Formula  Space group  Case  Method  Remark  Result
ZnBeSi2N4  I-4, #82  -  HSE06+D3  -  calculated smallest direct gap 4.98 eV; ρ 4.28 g/cm³; E_hull (compound itself excluded from the hull) 57 meV per atom
C2H8NO3P  P2_12_12_1, #19  -  r2SCAN+rVV10  -  b-axis hole mass mh,b 5.1 mₑ; hole effective mass along c 5.3 mₑ; m*h,a 9.8 mₑ
Tm4Ir7Ge6  Im-3m  -  DFT-r2SCAN  -  formation enthalpy -0.99 eV per atom
CoPtW2P4  P-3m1  -  DFT-PBEsol  -  C33 417.9 GPa; C44 144.2 GPa; Voigt-Reuss-Hill Poisson ratio ν_VRH 0.300; polycrystalline longitudinal elastic wave velocity vl 5.817 km/s; S-wave velocity of the polycrystalline material 3.111 km/s; Debye temperature from elastic constants 431.0 K
SnSi4Ge2C  Pm  +2% biaxial strain in the (001) plane, other dimensions held  PET-OMAD-S (machine-learned potential)  without LO-TO splitting  maximum zone-center phonon frequency (no LO-TO splitting) 710 cm-1
cubic GaSb  -  T = 300 K  r2SCAN+rVV10  -  phonon frequency at which cumulative κ_lat reaches 50% of the total 39 cm-1; phonon frequency at which cumulative κ_lat reaches 90% of the total 78 cm-1
LuMoO4Br  P-1  -  DFT-HSE06  -  lowest optical phonon frequency at Γ (imaginary shown as negative) 50.69 cm-1
KAlSe2O8  P-3m1, #164  at a pressure of 8 GPa  HSE06+BSE  -  ground-state direct-exciton binding energy 1.722 eV; R(589 nm) 7.030 %; refractive index at 589 nm 1.722
KGdI4  P-1, #2  -  PBEsol ΔSCF, scaled to measurement  -  predicted lowest Ce³⁺ 4f → 5d excitation energy 3.37 eV
Nb5VSb2  P-4m2, #115  -  DFT-r2SCAN  -  interband ε2 averaged over 800–2500 nm 50
Rb2Zn3AcF12  R-3m, #166  -  DFT-r2SCAN  -  orbital-resolved DOS at EF for Zn 3d (eV⁻¹ per Zn atom) 0.90; orbital-resolved DOS at EF for Ac 6d (eV⁻¹ per Ac atom) 0.018; orbital-resolved DOS at EF for Ac 5f (eV⁻¹ per Ac atom) 0.010; orbital-resolved DOS at EF for F 2p (eV⁻¹ per F atom) 0.44
CaCrTi(PO4)3  R3c  -  r2SCAN+U  -  total magnetic moment per atom 0.00 μB per atom
LaIrSn3  Pmn2_1, #31  -  DFT-r2SCAN  -  interband ε2 averaged over 800–2500 nm 27
YAg3F7  Cm, #8  -  DFT-r2SCAN  has imaginary modes; may be too low, without LO-TO splitting  phonon cutoff frequency 454 cm-1
PdCrTaO6  P4_2nm, #102  -  r2SCAN+U shifted to the HSE06 gap  -  long-wavelength limit of the optical refractive index n∞ 2.64; high-frequency dielectric constant 6.95; refractive index at 589 nm 2.95; birefringence Δn at long wavelengths 0.149; birefringence Δn at 589 nm 0.150; energy at which direct absorption first reaches 1 per micrometre 2.14 eV
La2Co3IrAs4  P-4m2, #115  -  DFT-r2SCAN  -  electronic density of states N(EF) with SO coupling 0.48 per eV per atom